Simulation summary

Q: What does r²SCANh give for C2 K2 O5 [C2]?
A: The calculated band gap is 6.59 eV.

Q: What does GGA-PBE give for a (010) film of WRuO4 (about 14 Å thick ({110} on the underlying tetragonal axes), with Se for the outermost O)?
A: The density of states within about 0.2 eV of the Fermi level is 0.444 states/eV per atom.

Q: What does r²SCAN give for chalcopyrite CuGaSe2 [I-42d]?
A: The energy to give off solid Se is 0.92 eV per Se atom and the mass that the first step gives off as Se is 27.1 %.

Task: estimate the PBE+D3 result for Ca3NSb [Pm-3m] (+3.6% uniaxial strain along [001]).
Answer: volume 23.0 Å³ per atom
In experiments on unstrained Ca3NSb (Pm-3m), the volume is 22.87 Å³/atom (diffraction).

Q: What does r²SCAN give for K1 S2 Sb1 [Cc]?
A: The electronic permittivity by r2SCAN is 6.05.

Task: estimate the r²SCAN+rVV10 result for Ag1 Br4 Na3 [Pm-3m].
Answer: static dielectric constant 7.6

Q: What does r²SCAN+rVV10 give for benitoite-type BaTiSi3O9?
A: The calculated band gap is 3.73 eV.

Q: What does r²SCAN give for Mg1 Ni9 Ta2 [R-3m]?
A: The formation energy is -0.26 eV per atom.

Task: estimate the EAM (force field) result for Ag1 Co2 Cu1 [P-6m2].
Answer: bulk modulus 142 GPa

Task: estimate the phonons alone in r²SCAN, at 300 K result for Co4 Pa3 Sn4 Th1 [P-43m].
Answer: mean free path of electrons at 300 K 1.4 nm

Q: What does r²SCAN+rVV10 give for ordered CsBr0.75Cl2.25 [Pm]?
A: The calculated least direct gap is 2.78 eV.

Task: estimate the a calculation of effective masses (r²SCAN on HSE06's structure, without spin-orbit coupling) result for B1 Cs1 O3 Pb1 [P213].
Answer: distance from the holes' edge to the other spin's 0.00 eV